{"compound": "hexagonal Cr2AlC(0001)/hexagonal Zn(0001) interface", "method": "r2SCAN+rVV10", "interfacial work of separation [J/m2]": 3.52, "closest atomic contact across the interface [Å]": 2.42, "contact potential difference Φ(Cr2AlC) − Φ(Zn) [eV]": 0.560}
{"compound": "InGaSiF6", "space_group": "P3m1", "method": "r2SCAN meta-GGA", "n-type DOS effective mass [m_e]": 4.0, "effective conduction band density of states (300 K) [cm^-3]": 2e+20, "CB1–CB2 separation [eV]": 0.30, "effective mass of holes [m_e]": 5.4, "mh* (DOS) [m_e]": 7.4, "300 K effective density of valence-band states NV [cm^-3]": 5e+20}
{"compound": "Al6WO12", "space_group": "#148", "method": "a learned potential, quasi-harmonic to first order, on a structure that the potential relaxed and DFT didn't", "axial thermal expansivity (1/c)(dc/dT) at room temperature from an ML potential [10⁻⁶/K]": 5.0}
{"compound": "YAG (Y3Al5O12)", "space_group": "Ia-3d", "method": "BLYP", "ω_max(Γ) with LO-TO splitting [cm^-1]": 820}
{"compound": "Sc6AgGa5", "space_group": "#65", "method": "r2SCAN meta-GGA", "Bader volume averaged over Sc sites [Å^3]": 12.2, "Bader volume averaged over Ag sites [Å^3]": 24.9, "Bader volume averaged over Ga sites [Å^3]": 25.8}
{"compound": "Ba3MgIn", "space_group": "Cmcm", "method": "r2SCAN meta-GGA", "cell volume per atom [A^3/atom]": 45.0}
{"compound": "Sc2PdZn6", "space_group": "#12", "method": "HSE06 hybrid DFT", "computed energy band gap [eV]": 0.00}
{"compound": "CaMg3SiN4", "space_group": "#88", "system": "manganese substitutional on magnesium, site 16f at 0.02 0.09 0.06", "method": "HSE06 hybrid DFT", "charge-state transition level (2+/+) referenced to the VBM [eV]": 0.60, "charge-state transition level (2+/+) under the CBM [eV]": 3.10, "charge-state transition level (+/0) referenced to the VBM [eV]": 1.17, "charge-state transition level (+/0) under the CBM [eV]": 2.53, "charge-state transition level (0/−) referenced to the VBM [eV]": 3.44, "charge-state transition level (0/−) under the CBM [eV]": 0.27}
{"compound": "VW2MoCr", "space_group": "#11", "method": "r2SCAN meta-GGA", "second-order elastic constant C46 [GPa]": -18.7}
{"compound": "Y4Pd12In", "space_group": "Im-3m", "method": "r2SCAN meta-GGA", "L* value": 80, "redness (a*)": 1, "CIE 1976 b* coordinate": 3, "colour coordinate C* (CIELAB)": 3}
{"compound": "Cr3Si-type Nb3Rh", "method": "r2SCAN meta-GGA", "cell volume per atom [A^3/atom]": 17.1, "experimental value": "volume 16.73 Å³/atom (diffraction)"}
{"compound": "NaFeTiO4", "space_group": "#26", "method": "r2SCAN+U", "computed direct gap Eg^dir [eV]": 2.06}